First-principles data

* Ca$_2$Ni$_3$RuP$_4$ (P-4m2, #115): r²SCAN plasma frequency 3.18 eV, rms Fermi velocity 3.09 ×10⁵ m/s, resistivity times mean free path 17.9 ×10⁻¹⁶ Ω m², lowest plasma frequency 1.63 eV, highest plasma frequency 3.72 eV, resistivity times mean free path along best axis 13.3 ×10⁻¹⁶ Ω m²
* InAl$_4$P$_4$Sb (R3m, #160): BEEF-vdW hole mass (harmonic mean over directions) 0.287 m_e
* MgNiSi(010) (Pnma, #62), 7.9-Å-thick slab: GGA-PBEsol surface energy 1.55 J/m2
* zinc oxide (ZnO): r²SCAN (remark: without LO-TO splitting) highest zone-center phonon 544 cm-1 [lab value: highest zone-centre phonon = 552 cm⁻¹ (the silent B1 mode, at 10 K, by inelastic neutron scattering, on a single crystal)]
* Yb$_4$Os$_7$Ge$_6$ (Im-3m, #229), $\mathrm{B_{i}}^{0}$, 34-atom cell, chemical potentials of the pure elements: PET-OMat-S (machine-learned potential) formation energy 0.95 eV
* Mg$_7$SiN$_6$ (Ibam, #72), temp. 300 K: r²SCAN frequency below which heat is carried (50%) 89 cm-1, frequency below which heat is carried (90%) 253 cm-1
* HoAuSn (P63mc): r²SCAN formation energy -0.91 eV/atom
* α-quartz SiO2 (P3221), B on Si's site next to interstitial H: r²SCAN transition level above valence band (+1/0) -0.35 eV
* Zr$_3$Ni$_2$RuGa$_3$ (P-62m, #189): r²SCAN formation energy -0.66 eV/atom
* NaCuZrS$_3$ (Cmcm, #63), electrons in the conduction band: HSE06 with spin–orbit coupling Seebeck coefficient at 300 K (doping 1e+18 per cm³) -549 μV/K, Seebeck coefficient at 300 K (doping 1e+19 per cm³) -355 μV/K, Seebeck coefficient at 300 K (doping 1e+20 per cm³) -188 μV/K, Seebeck coefficient at 300 K (doping 1e+21 per cm³) -65 μV/K
* Ru$_2$AgCu$_3$ (Amm2, #38): PET-OMat-S (machine-learned potential) formation energy 0.44 eV/atom
* BaHg$_2$O$_2$Cl$_2$ (P4/mbm, #127), temp. 300 K: r²SCAN cubic forces at classical thermal displacements percent of harmonic 19, four phonon percent of heat carrying phonons scattering 14, tunnelling percent of conductivity 17